Within PET-OMat-S (machine-learned potential), ordered Ba0.5Sr0.5Mg2.5Cd2.5 (Pmmm, #47) is found to have a bulk modulus B of 31 GPa.
Within r²SCAN, AgZnVS4 (I-4) is found to have a bulk modulus B of 34 GPa.
Within vdW-DF2, ilmenite MgTiO3 is found to have a bulk modulus B of 152 GPa. When it is measured, the bulk modulus is 161 GPa (single crystal, high-pressure single-crystal X-ray diffraction).
ZrTiMoO6 (Pc, #7) was studied in r2SCAN+U, where its bulk modulus B equals 224 GPa.
Cu2(OH)3Cl (Pnma) was studied in r²SCAN, where its bulk modulus B equals 73 GPa.
MgAuAgIn (F-43m, #216) was studied in HSE06, where its bulk modulus B equals 84 GPa.
Within r²SCAN, BaAg2In5 (Immm, #71) is found to have a bulk modulus B of 50 GPa.
Pb4SbAsBr2 (I-4m2, #119) was studied in SOGGA, where its bulk modulus B equals 38 GPa.
Within r²SCAN, AgZnF3 (Pm-3m) is found to have a bulk modulus B of 99 GPa.
PdAu6Zn5 (Cmmm, #65) was studied in r²SCAN, where its bulk modulus B equals 130 GPa.
2H-MoS2 (P63/mmc, #194) was studied in r2SCAN+rVV10, where its bulk modulus B equals 55 GPa. Experimentally, it has a bulk modulus of 53.4 GPa.
Within r²SCAN, PdCd (P4/mmm) is found to have a bulk modulus B of 129 GPa.
LaNi9Si2 (I41/amd) was studied in r²SCAN, where its bulk modulus B equals 179 GPa.
Within r2SCAN+rVV10, Sr2AlSbTe5 (Cmc21, #36) is found to have a bulk modulus B of 36 GPa.
Within r²SCAN, Y4Co4Ga (C2/m, #12) is found to have a bulk modulus B of 79 GPa.
Co2VAl (Fm-3m, #225) was studied in r²SCAN, where its bulk modulus B equals 206 GPa.
Within r²SCAN, B20 CoSi (P213, #198) is found to have a bulk modulus B of 244 GPa. As measured, it has a bulk modulus of 207 GPa.
Within r²SCAN, Ba7Sc(BO3)6 (R-3, #148) is found to have a bulk modulus B of 62 GPa.
Within r²SCAN, Ca4Au5Ga3 (Cm) is found to have a bulk modulus B of 70 GPa.
Co3Pb (Cmcm, #63) was studied in PBEsol, where its bulk modulus B equals 138 GPa.
Within r²SCAN, Y7Fe2Te2 (Imm2) is found to have a bulk modulus B of 57 GPa.
Within r²SCAN, LaScGa (P4/nmm, #129) is found to have a bulk modulus B of 54 GPa.
Ba5Mg (Cmmm) was studied in HISS, where its bulk modulus B equals 9 GPa.
Within r²SCAN, ordered VFeCoGe0.5Si0.5 (P-4m2, #115) is found to have a bulk modulus B of 230 GPa.